RuSe2 (Pa-3): theory against experiment

### Cohesive energy
| source | value | notes |
|---|---|---|
| lab | 4.59 eV per atom | heats of formation |
| DFT-PBE | 4.42 eV/atom | calculated |
| r²SCAN+rVV10 | 4.58 eV/atom | calculated |
| the RPA on formation and cohesion (on r²SCAN's orbitals) | 4.31 eV/atom | calculated |
| DFT-r2SCAN | 4.31 eV/atom | calculated |

### Density
| source | value | notes |
|---|---|---|
| lab | 8.25 g/cm³ | pyrite |
| DFT-PBE | 7.97 g/cm³ | calculated |
| r²SCANh | 8.17 g/cm³ | calculated |
| r²SCAN+D3(BJ) | 8.195 g/cm³ | calculated |
| r²SCAN+rVV10 | 8.16 g/cm³ | calculated |
| DFT-PBEsol | 8.296 g/cm³ | calculated |
| PBE+D3(BJ) | 8.219 g/cm³ | calculated |
| DFT-r2SCAN | 8.08 g/cm³ | calculated |

### Thermal expansion at 300 K
| source | value | notes |
|---|---|---|
| lab | 8.87 10⁻⁶/K | powder, 298 K, X-ray diffraction |
| PET-OMAD-S (machine-learned potential) | 8.338 10⁻⁶/K | calculated |
| DFT-PBEsol | 6.932 10⁻⁶/K | calculated |
| DFT-r2SCAN | 7.517 10⁻⁶/K | calculated |

### Entropy at 300 K
| source | value | notes |
|---|---|---|
| lab | 80.61 J/(mol K) | standard entropy, powder, 298.15 K, adiabatic calorimetry |
| PET-OMAD-S (machine-learned potential) | 81.81 J/(K mol RuSe2) | calculated |
| DFT-PBEsol | 80.37 J/(K mol RuSe2) | calculated |
| DFT-r2SCAN | 81.33 J/(K mol RuSe2) | calculated |

### Heat capacity at 300 K
| source | value | notes |
|---|---|---|
| lab | 69.9 J/(mol K) | heat capacity, 298.15 K, adiabatic calorimetry |
| lab | 69.87 J/(mol K) | heat capacity, 298.15 K, adiabatic calorimetry |
| lab | 72.2 J/(mol K) | heat capacity, pyrite type, 298 K |
| lab | 69.96 J/(mol K) | heat capacity, powder, 298.15 K, adiabatic calorimetry |
| DFT-r2SCAN | 69.42 J/(K mol RuSe2) | calculated |
| PET-OMAD-S (machine-learned potential) | 69.57 J/(K mol RuSe2) | calculated |
| DFT-PBEsol | 69.12 J/(K mol RuSe2) | calculated |

### Band gap
| source | value | notes |
|---|---|---|
| lab | 1.0 eV | optical gap, pyrite, polycrystal |
| evGW0 | 0.50 eV | calculated |
| DD-RSH-CAM with spin-orbit coupling, on the r²SCAN structure | 1.16 eV | calculated |
| vdW-DF3-opt2 | 0.18 eV | calculated |
| GLLB-SC, on the r²SCAN structure | 1.23 eV | calculated |
| PBE0 | 1.86 eV | calculated |
| an optimally tuned hybrid with spin-orbit coupling, on the r²SCAN structure | 0.68 eV | calculated |
| DFT-PBEsol | 0.16 eV | calculated |
| r²SCANh | 1.23 eV | calculated |
| DFT-HSE06 | 1.26 eV | calculated |
| DFT-PBE | 0.26 eV | calculated |
| WC | 0.16 eV | calculated |
| DFT-r2SCAN | 0.50 eV | calculated |
| PBEsol-1/2, on the r²SCAN structure | 1.26 eV | calculated |
| PW91 | 0.20 eV | calculated |

### Lattice constant a
| source | value | notes |
|---|---|---|
| lab | 5.933 Å | pyrite |
| DFT-r2SCAN | 5.971 Å | calculated |
| optB86b-vdW | 5.975 Å | calculated |
| vdW-DF2 | 6.226 Å | calculated |
| DFT-PBEsol | 5.919 Å | calculated |
| HSEsol | 5.885 Å | calculated |
| revPBE+D3 | 5.909 Å | calculated |
| DFT-PBE | 5.999 Å | calculated |
| optB88-vdW | 6.023 Å | calculated |
| r²SCAN+D3(BJ) | 5.943 Å | calculated |
| MS2 | 5.946 Å | calculated |
| AM05 | 5.91 Å | calculated |
| PBE0 | 5.935 Å | calculated |
| DFT (LDA) | 5.881 Å | calculated |
| DFT-HSE06 | 5.931 Å | calculated |

### Formation energy
| source | value | notes |
|---|---|---|
| lab | -175.3 kJ/mol, or -0.60562 eV/atom | formation enthalpy, 298 K |
| lab | -161.5 kJ/mol, or -0.5579 eV/atom | formation enthalpy, pyrite type, 298 K |
| lab | -38.6 kcal/mol, or -0.558 eV/atom | formation enthalpy, 298 K |
| DFT-HSE06 | -0.663 eV/atom | calculated |
| r²SCANh | -0.61 eV/atom | calculated |
| r²SCAN+D3 | -0.558 eV/atom | calculated |
| DFT-PBEsol | -0.489 eV/atom | calculated |
| vdW-DF2 | -0.323 eV/atom | calculated |
| PBE+D3(BJ) | -0.484 eV/atom | calculated |
| the RPA on formation and cohesion (on r²SCAN's orbitals) | -0.54 eV/atom | calculated |
| revPBE | -0.328 eV/atom | calculated |
| B3LYP | -0.537 eV/atom | calculated |
| vdW-DF-cx | -0.454 eV/atom | calculated |
| DFT-PBE | -0.417 eV/atom | calculated |
| PET-OMAD-S (machine-learned potential) | -0.489 eV/atom | calculated |
| LAK | -0.495 eV/atom | calculated |
| PBE0 | -0.684 eV/atom | calculated |

### Volume
| source | value | notes |
|---|---|---|
| lab | 17.41 Å³/atom | diffraction |
| lab | 17.42 Å³/atom | diffraction |
| vdW-DF3-opt2 | 17.73 Å³/atom | calculated |
| SevenNet-l3i5 (machine-learned potential) | 18.06 Å³/atom | calculated |
| vdW-DF2 | 20.11 Å³/atom | calculated |
| DFT-PBE | 17.98 Å³/atom | calculated |
| DFT-r2SCAN | 17.74 Å³/atom | calculated |
| DFT-PBEsol | 17.28 Å³/atom | calculated |
| r²SCAN+D3(BJ) | 17.49 Å³/atom | calculated |
| PBE0 | 17.42 Å³/atom | calculated |
| DFT (LDA) | 17.03 Å³/atom | calculated |
| revTPSS | 17.49 Å³/atom | calculated |
| AM05 | 17.2 Å³/atom | calculated |
| DFT-HSE06 | 17.39 Å³/atom | calculated |
| r²SCAN+D3 | 17.49 Å³/atom | calculated |
| rVV10 | 18.77 Å³/atom | calculated |